Computed values

According to r²SCAN+rVV10, monoclinic UPbK$_{2}$S$_{4}$ (P2/m, no. 10) has a maximum sphere-projected spin moment of 1.92 μ_B.
At the r²SCAN+rVV10 with HSE06 band edges level, the Cu$_{\mathrm{i}}$ defect in P-MoCu$_{2}$S$_{4}$ shows an E$_{ZPL}$ (electron capture, initial charge +1) of 1.19 eV and a lattice reorganization energy λ (e⁻ capture, initial q = +1) of 0.82 eV.
According to r²SCAN, orthorhombic Ti$_{6}$Ge$_{5}$ (Ibam, no. 72) has a density ρ of 6.19 g/cm3, an energy above the lowest-energy combination of other phases of 15 meV per atom, a cohesive energy per atom of 5.03 eV/atom and an electronic DOS g(E$_{F}$) of 0.85 per eV per atom.
According to r²SCAN, quasi-harmonic to first order, orthorhombic perovskite ZrSrO$_{3}$ (Pnma, no. 62) has an α$_{c}$ (300 K, r²SCAN) of 11.8 ppm/K. Experimentally, ZrSrO3 (Pnma) has a linear thermal expansion coefficient of 12.09 10⁻⁶/K (orthorhombic perovskite, along c, 295 to 953 K, high-temperature powder XRD).
According to r²SCAN+U, PuCoCsCl6 (C2, #5) has a modulus of the Co atomic spin moment with SO coupling of 2.69 μ_B, a modulus of the Pu atomic spin moment with SO coupling of 4.55 μ_B and a total spin magnetization with SOC of 1.86 μB per formula unit.
At the r²SCAN level, monoclinic MoCr$_{3}$La$_{2}$Sr$_{2}$O$_{12}$ (C2/m, no. 12) (remark: the magnetic order is undecided) shows a net magnetization of 0.10 Bohr magnetons per atom.
According to r²SCAN+rVV10, alpha-Li$_{3}$BN$_{2}$ has a shear elastic modulus of 53 GPa and a Young's modulus of 129 GPa.
According to r²SCAN+rVV10, tetragonal InMg$_{3}$Te$_{4}$ (I$\bar{4}$2m, no. 121) has a formation energy per atom of -0.77 eV/atom.